DFT results

zero-dimensional perovskite Cs4PbBr6 [R-3c, No. 167], at the r2SCAN+rVV10 geometry
functional: HSE06 hybrid DFT
computed lowest direct bandgap: 4.72 eV
experimental value: optical gap 3.6 eV (powder, 295 K, diffuse reflectance)

NiGe2 [Fm-3m]
functional: r2SCAN meta-GGA
SC gap: 0.036 meV
λ_L: 36 nm
superconducting coherence length: 3600 nm
phonon-enhanced Sommerfeld coefficient: 3.4 mJ/(K² mol of formula units)
density of states at the Fermi level for both spins: 0.34 per eV per atom
plasma frequency: 6.5 eV